Experiment gives Ca3La3B5O15 (P63mc, Z = 2, diffraction) a unit-cell volume of 616 Å³.